First-principles data

Compound; Space group; System; Method; Remark; Result; measured
rhombohedral antimony triselenide; R-3m; -; HSE06 + spin-orbit coupling; -; "undoped conductivity over relaxation time (300 K) 0.012 ×10¹⁸ per Ω m s; undoped conductivity over relaxation time (600 K) 0.23 ×10¹⁸ per Ω m s; undoped conductivity over relaxation time (900 K) 0.91 ×10¹⁸ per Ω m s"; -
magnesium copper tin sulfide MgCu2SnS4; P-42m; -; r2SCAN meta-GGA; -; "lowest optical phonon at the zone centre (negative if imaginary) 65.17 cm⁻¹; mean lattice thermal conductivity at 300 K 6.103 W/(m K); lattice thermal conductivity across the c axis at 300 K 6.393 W/(m K); lattice thermal conductivity along the c axis at 300 K 5.524 W/(m K); mean lattice thermal conductivity at 300 K with a single isotope of each element 6.157 W/(m K)"; -
ScGaZnO4; R3m; +1.5% biaxial strain in the (0001) plane; DFT (PBEsol); -; static permittivity 17.1; -
Co5In2Ni; R3m; +2% biaxial strain in the (10-10) plane; HISS; doubtful: the cells may be in different spin or electronic states, so their differences needn't come from the stated change; net moment 1.31 μB per atom; -
TaNbO5; Pm; +1.6% biaxial strain in the (001) plane; DFT-LDA; -; volume 13.8 Å³ per atom; -
Ti2Ir2PdCuAl2; P-4m2; -; r2SCAN meta-GGA; -; "elastic constant (C11) 306 GPa; elastic constant (C12) 105 GPa; elastic constant (C13) 195 GPa; elastic constant (C33) 220 GPa; elastic constant (C44) 100 GPa; elastic constant (C66) 13.6 GPa"; -
intermetallic MgAu4Al3; I4/mmm; -; r2SCAN meta-GGA; -; states at the Fermi level 0.25 per eV per atom; -
Rb2PtS2; Immm; at 600 K; r²SCAN+rVV10; -; "median speed (heat carriers along the worst direction) 1.4 km/s; median lifetime (heat carriers along the worst direction) 7.0 ps"; -
wurtzite boron nitride(21-30) surface; -; outermost layer BN, subsurface BN; r2SCAN meta-GGA; -; "outer atoms move out from slab middle (B) -0.22 Å; outer atoms move out from slab middle (N) -0.04 Å"; -
lanthanum orthotellurate (La2TeO6); P321; -; r2SCAN meta-GGA; -; "energy above hull 29 meV/atom; cohesive energy 5.73 eV/atom; density 5.95 g/cm³; formation energy with spin-orbit coupling -2.705 eV/atom"; -
SnTl2IBrCl2; I4mm; -; r²SCAN+rVV10; -; "energy above hull 69 meV/atom; cohesive energy 2.90 eV/atom; density 5.34 g/cm³; formation energy with spin-orbit coupling -0.885 eV/atom"; -
intermetallic Ti2FeCu; Fm-3m; -; r2SCAN meta-GGA; -; "permittivity at 633 nm (ε1) 5.4; permittivity at 633 nm (ε2) 14"; -
Cu(100) covered by Ti3InN(100); -; -; r²SCAN+rVV10; -; "work of separation 3.41 J/m²; shortest distance across 2.11 Å; contact potential -0.99 eV"; -
intermetallic Ni5RuPt6; Immm; -; r2SCAN meta-GGA; -; "resistivity times mean free path along worst axis 10.9 ×10⁻¹⁶ Ω m²; spin polarisation of current 15 %"; -
Mg2Co5GeB2; P4/mbm; -; r2SCAN meta-GGA; -; volume 10.5 Å³ per atom; -
4H-silicon carbide; -; N-on-Si substitution; the study of a defect (r²SCAN, against HSE06's band edges); -; defect's formation energy in mid-gap, under the growth that favours it 7.17 eV; -
Hg2P2O7·2H2O; P-1; -; r2SCAN meta-GGA; -; computed least direct gap with spin-orbit coupling 2.63 eV; -
silver bismuth indium sulfide AgBi2InS5; Cmc21; Bi on the Ag site; r²SCAN with HSE06 band edges; -; emission width at 300 K (hole capture at charge -4) 0.28 eV; -
InAlAs (In fraction 0.756); F-43m; randomly mixed alloy; r²SCAN+rVV10; -; energy of formation -0.41 eV per atom; -
intermetallic CaZnSn; P63mc; -; PET-MAD-S 1.6 (machine-learned potential); -; volume 23.7 Å³ per atom; volume 23.86 Å³/atom (diffraction)
intermetallic NiCu4; I4/m; -; HSE06 hybrid DFT; without LO-TO splitting; top optical phonon 230 cm⁻¹; -
NaLuO2; R-3m; -; r²SCAN+rVV10; -; "density 7.41 g/cm³; energy above competing phases -144 meV/atom; cohesive energy 5.97 eV/atom"; -
barium strontium bismuth oxide BaSrBi4O8; Cm; -; r2SCAN meta-GGA; doubtful: it includes the strain energy of another functional's geometry; energy of formation -1.87 eV per atom; -
intermetallic Ca3Mg4Sn4; Immm; -; r²SCAN+rVV10; -; volume 26.2 Å³ per atom; -